DFT results

| Compound | Space group | observed | Theory | Remark | Result |
|---|---|---|---|---|---|
| monoclinic gadolinium(III) oxide | C2/m, monoclinic | bulk modulus = 114 GPa (powder, sonic resonance) | DFT (r2SCAN) | - | gap slope with pressure 12.3 meV/GPa; calculated gap slope with log volume -1.75 eV; calculated least direct gap slope with log volume -1.81 eV; log moment slope with log volume 0.02; hydrostatic bulk modulus 142 GPa |
| Al2Sn(BO3)2F2 | I41/amd | - | DFT (r2SCAN) | - | gap slope with pressure -78.0 meV/GPa; calculated gap slope with log volume 5.32 eV; calculated least direct gap slope with log volume 5.10 eV; hydrostatic bulk modulus 68.2 GPa |
| WMo3Se4S4 | P3m1, trigonal | - | r2SCAN+rVV10 | - | gap slope with pressure -22.3 meV/GPa; calculated gap slope with log volume 0.89 eV; calculated least direct gap slope with log volume -1.84 eV; hydrostatic bulk modulus 39.9 GPa |
| SrAl2O4 | P63 | - | DFT (r2SCAN) | - | gap slope with pressure 56.2 meV/GPa; calculated gap slope with log volume -4.88 eV; calculated least direct gap slope with log volume -4.88 eV; hydrostatic bulk modulus 86.9 GPa |
| lanthanum orthotantalate | Pbca, orthorhombic | - | DFT (r2SCAN) | - | gap slope with pressure -28.0 meV/GPa; calculated gap slope with log volume 4.26 eV; hydrostatic bulk modulus 152 GPa |
| CrSnIrO6 | P42nm, tetragonal | - | r2SCAN+U | - | gap slope with pressure -11.9 meV/GPa; calculated gap slope with log volume 2.69 eV; calculated least direct gap slope with log volume 2.76 eV; log moment slope with log volume 0.65; hydrostatic bulk modulus 226 GPa |
| Cs2CdCr4O14·2H2O | P-1, triclinic | - | DFT (r2SCAN) | - | gap slope with pressure -32.5 meV/GPa; calculated gap slope with log volume 0.72 eV; calculated least direct gap slope with log volume 0.80 eV; hydrostatic bulk modulus 22.1 GPa |
| chromium(III) metaphosphate | Cc, monoclinic | - | r2SCAN+U | - | gap slope with pressure 63.0 meV/GPa; calculated gap slope with log volume -4.18 eV; log moment slope with log volume 0.01; hydrostatic bulk modulus 66.5 GPa |
| Ba2CoO4 | Pnma, orthorhombic | - | r2SCAN+U | - | gap slope with pressure -11.2 meV/GPa; calculated gap slope with log volume 0.73 eV; calculated least direct gap slope with log volume 0.69 eV; log moment slope with log volume 0.06; hydrostatic bulk modulus 65.0 GPa |
| K6Ti2O7 | P21/c, monoclinic | - | DFT (r2SCAN) | - | gap slope with pressure 128 meV/GPa; calculated gap slope with log volume -4.67 eV; calculated least direct gap slope with log volume -4.56 eV; hydrostatic bulk modulus 36.4 GPa |
| K2Sm2IrO7 | R-3c | - | DFT (r2SCAN) | 4f levels left out; 4f moments left out | gap slope with pressure -6.3 meV/GPa; calculated gap slope with log volume 0.56 eV; calculated least direct gap slope with log volume 0.78 eV; log moment slope with log volume 0.12; hydrostatic bulk modulus 88.2 GPa |
| lutetium manganite | P63cm, hexagonal | - | r2SCAN+U | - | gap slope with pressure 10.3 meV/GPa; calculated gap slope with log volume -1.78 eV; calculated least direct gap slope with log volume -1.78 eV; log moment slope with log volume 0.30; hydrostatic bulk modulus 172 GPa |
| RbNdSe2 | R-3m | - | r2SCAN+rVV10 | 4f levels left out | gap slope with pressure -51.6 meV/GPa; calculated gap slope with log volume 1.99 eV; calculated least direct gap slope with log volume 2.16 eV; hydrostatic bulk modulus 38.7 GPa |
| silver(I) selenite | P21/c, monoclinic | - | DFT (r2SCAN) | - | gap slope with pressure 1.8 meV/GPa; calculated gap slope with log volume -0.08 eV; calculated least direct gap slope with log volume -0.44 eV; hydrostatic bulk modulus 44.6 GPa |